{"compound": "Ta3W2Rh3Si4", "space_group": "Pm", "method": "DFT (r2SCAN)", "atomic volume [Å3/atom]": 14.6}
{"compound": "orthorhombic potassium tin tribromide", "space_group": "#33", "method": "r2SCAN+rVV10", "atomic volume [Å3/atom]": 34.1}
{"compound": "tetragonal PbGa4Hf5", "space_group": "#83", "method": "DFT (r2SCAN)", "atomic volume [Å3/atom]": 19.3}
{"compound": "trigonal AlGaBAs3", "space_group": "#156", "method": "PET-OMat-S (machine-learned potential)", "atomic volume [Å3/atom]": 20.4}
{"compound": "monoclinic Rb3VO8C", "space_group": "#8", "method": "DFT (r2SCAN)", "atomic volume [Å3/atom]": 16.6}
{"compound": "CsTlO", "space_group": "F-43m", "method": "r2SCAN+rVV10", "atomic volume [Å3/atom]": 27.6}
{"compound": "RhPtAgAl3", "space_group": "P4mm", "method": "DFT (r2SCAN)", "atomic volume [Å3/atom]": 14.6}
{"compound": "tetragonal Ni2RaAs2", "space_group": "#139", "method": "DFT (r2SCAN)", "atomic volume [Å3/atom]": 21.1}
{"compound": "2H-stannic sulfide", "method": "r2SCAN+D3(BJ)", "atomic volume [Å3/atom]": 22.9}
{"compound": "RbK4BH4", "space_group": "I-4m2", "method": "DFT-PBEsol", "atomic volume [Å3/atom]": 37.1}
{"compound": "Zn2STe", "space_group": "R3m", "system": "-1% uniaxial strain along [0001]", "method": "PET-MAD-S 1.6 (machine-learned potential)", "atomic volume [Å3/atom]": 23.8}
{"compound": "orthorhombic sodium monosulfide", "space_group": "#38", "experiment": "Na2S (Fm-3m): volume 23.39 Å³/atom (diffraction)", "method": "DFT (r2SCAN)", "atomic volume [Å3/atom]": 21.1}
{"compound": "tetragonal AlRuN2", "space_group": "#115", "method": "DFT-PBEsol", "atomic volume [Å3/atom]": 10.8}
{"compound": "rhombohedral MnNiI4", "space_group": "#166", "method": "r2SCAN+rVV10", "atomic volume [Å3/atom]": 31.3}
{"compound": "orthorhombic GaSCl", "space_group": "#62", "method": "r2SCAN+rVV10", "atomic volume [Å3/atom]": 25.7}
{"compound": "monoclinic Rb2IO6N", "space_group": "#8", "method": "DFT (r2SCAN)", "atomic volume [Å3/atom]": 17.8}
{"compound": "PbGa2O4", "space_group": "Ama2", "experiment": "volume 15.07 Å³/atom (diffraction)", "method": "hybrid DFT (HSE06)", "atomic volume [Å3/atom]": 15.4}
{"compound": "rock-salt LaSe", "space_group": "Fm-3m", "experiment": "volume 27.82 Å³/atom (diffraction)", "method": "rev-vdW-DF2", "atomic volume [Å3/atom]": 28.4}
{"compound": "rhombohedral sodium indate", "space_group": "#166", "method": "PBE+D4", "atomic volume [Å3/atom]": 12.6}
{"compound": "ZrN", "space_group": "P63/mmc", "experiment": "ZrN (Fm-3m): volume 11.99 Å³/atom (diffraction)", "method": "DFT (r2SCAN)", "atomic volume [Å3/atom]": 12.1}
{"compound": "Nb3B4", "space_group": "Immm", "experiment": "volume 10.97 Å³/atom (diffraction)", "method": "DFT-PBE", "atomic volume [Å3/atom]": 10.5}
{"compound": "rhombohedral PdCo", "space_group": "#166", "system": "2 + 2 superlattice", "method": "MEAM (force field)", "atomic volume [Å3/atom]": 13.0}
{"compound": "cubic CuCs2SbCl6", "space_group": "#225", "method": "hybrid DFT (HSE06)", "atomic volume [Å3/atom]": 28.9}
{"compound": "trigonal AlAg", "space_group": "#164", "experiment": "AlAg (R-3m): volume 17.18 Å³/atom (diffraction)", "method": "DFT-PBE", "atomic volume [Å3/atom]": 17.0}
{"compound": "Sr2RhSbO6", "space_group": "R-3", "method": "DFT (r2SCAN)", "atomic volume [Å3/atom]": 12.6}
{"compound": "hexagonal YBaNaF6", "space_group": "#174", "method": "DFT (r2SCAN)", "atomic volume [Å3/atom]": 14.1}
{"compound": "trigonal Ca2SrBr6", "space_group": "#162", "method": "DFT-PBE", "atomic volume [Å3/atom]": 39.9}
{"compound": "TiTaNb2", "space_group": "P4mm", "method": "DFT (r2SCAN)", "atomic volume [Å3/atom]": 17.7}
{"compound": "orthorhombic Eu2SiN3H", "space_group": "#71", "method": "hybrid DFT (HSE06)", "atomic volume [Å3/atom]": 11.2}
{"compound": "hexagonal HgKAs", "space_group": "#194", "experiment": "volume 29.24 Å³/atom (diffraction)", "method": "DFT (LDA)", "atomic volume [Å3/atom]": 27.6}
{"compound": "AuBrF", "space_group": "Ibam", "method": "rev-vdW-DF2", "atomic volume [Å3/atom]": 22.3}
{"compound": "hexagonal Co4LaB", "space_group": "#191", "method": "DFT-PBE", "atomic volume [Å3/atom]": 13.0}